- ZnBa₂TeO₆ (space group Fm-3m): HSE06@PBE calculated smallest direct gap 2.448 eV
- In₂PtLi (space group Fm-3m): GGA-PBEsol (remark: without LO-TO splitting) top zone-centre optical mode 306 cm⁻¹
- Ti₂NaO₂N (space group P-3m1): phonons alone in PBEsol, at 300 K electronic mean free path ℓ at T = 300 K 2.8 nm
- V₂Ni₃O₆ (space group P-1): r2SCAN+U calculated minimum vertical gap between the valence and conduction bands 1.55 eV
- germanium(II) chloride (GeCl₂) (space group C2/c): r²SCAN electron effective mass for density of states calculations 1.10 m0, minimum directional electron effective mass 0.40 m0, effective electron mass mn* in the direction of largest mass 4.71 m0, energy separation to the next conduction band at the CBM 0.26 eV, valence-band DOS effective mass 0.68 m0, smallest principal effective mass of holes 0.39 m0
- Al₃Ag (space group Cmmm): GGA-PBEsol calculated energy gap 0.00 eV
- Pb₂NaSbTe₄ (space group C2/m): a learned potential, harmonic, on a structure that the potential relaxed and DFT didn't lowest Γ-point optical phonon frequency from a machine-learned potential (negative if imaginary) 21 cm⁻¹, ω_max(Γ) (MLIP, no LO-TO splitting) 157 cm⁻¹, MLIP-predicted frequency of the softest cell-doubling mode (negative for an unstable mode) 26 cm⁻¹, wavenumber of the largest imaginary mode from a machine-learned force field (written as negative, 0 if absent) 0 cm⁻¹, MLIP maximum phonon frequency 168 cm⁻¹, mean phonon frequency ⟨ω⟩ (MLIP) 85 cm⁻¹
- ZnBi₂Te₄ (space group P3m1): r2SCAN+rVV10 E_form -0.29 eV per atom
- silicon dioxide (SiO₂) (space group I-43m): GGA-PBE D_calc 1.71 g/cc, decomposition energy ΔEd (compound minus competing phases) 6 meV/atom, energy of cohesion 6.38 eV per atom; vs experiment: SiO2 (phase not stated): cohesive energy = 6.41 eV per atom; SiO2 (α-tridymite): density = 2.26 g/cm³
- Hg₄Sc₃Si (space group Immm): r²SCAN volume per atom 21.9 Å³ per atom
- TiCdCl₆, ultrathin sheet, +0.8% biaxial strain in its plane: GGA-PBEsol average nearest-neighbour interatomic distance 2.379 Å, vertical height h between the lowest and highest atoms 2.770 Å, distance from cadmium to the closest atom in its first coordination shell 2.608 Å, maximum distance from Cd to its first-shell neighbors 2.608 Å
- aluminum nitride (AlN), -1% biaxial strain in the (0001) plane: PBEsol+D3 electron effective mass 0.31 m0
- fluorite-type lutetium dihydride (space group Fm-3m), at 4 GPa: r²SCAN room-temperature resistivity 12.8 μΩ cm; vs experiment: LuH2 (cubic fluorite, Fm-3m) at ambient pressure: resistivity = 9.3 μΩ cm (295 K, four-probe resistivity)
- ZrTeO₄ (space group Cmmm): GGA-PBE min. optical phonon freq. at Γ (imag. as negative) -214.4 cm⁻¹
- InScO₃ (space group R3c), +1.5% biaxial strain in the (10-10) plane, other dimensions held: GGA-PBE electron effective mass 0.39 m0
- SnLi₂S₂ (space group P-3m1): r²SCAN net magnetization 0.00 μ_B/atom
- Ga₃ZnBa₂ (space group P6/mmm): r²SCAN D_calc 5.28 g/cc, decomposition energy ΔEd (compound minus competing phases) 31 meV/atom, energy of cohesion 2.81 eV per atom, total density of states (TDOS) at EF 0.81 per eV per atom
- GaLiCs₂F₆ (space group P-3m1), neutral native Li interstitial (Liᵢ), 30-atom cell, from the pure elements: SevenNet-l3i5+D3(BJ) (machine-learned potential) defect formation energy -0.84 eV
- AlLiCs₂F₆ (space group P-3m1): GGA-PBE D_calc 3.88 g/cc, decomposition energy ΔEd (compound minus competing phases) -11 meV/atom, energy of cohesion 4.52 eV per atom
- GaInS₃ (space group P-3m1): optB86b-vdW D_calc 4.13 g/cc
- sodium hexafluoroantimonate(V) (NaSbF₆) (space group Fm-3m), at 3 GPa: GGA-PBEsol min. optical phonon freq. at Γ (imag. as negative) -68.44 cm⁻¹
- ScCuTe₂ (space group P3m1): HSE calculated energy gap 0.87 eV
- antimony telluroiodide (SbTeI) (space group C2/m): r2SCAN+rVV10 with independent particles and r2SCAN+rVV10's gap, where absorption reaches 1 per μm (remark: by direct transitions alone, 0.46 eV above the indirect gap) absorption onset (α = 1 μm⁻¹) 1.38 eV
- Zr₂GeAsTe₂ (space group P-4m2): r²SCAN r2SCAN plasma frequency 3.76 eV, electrical resistivity of a square nanowire 8 nm wide at 300 K (r2SCAN) 28.3 μΩ cm, phonon contribution to the resistivity at 77 K (Ziman formula, r2SCAN meta-GGA) 2.78 μΩ cm, r2SCAN phonon-limited TCR at 300 K 0.368 % per K, Drude mean free time of electrons at 300 K from the r2SCAN functional 17.5 fs, resistivity anisotropy ρ_max/ρ_min (r2SCAN) 25.49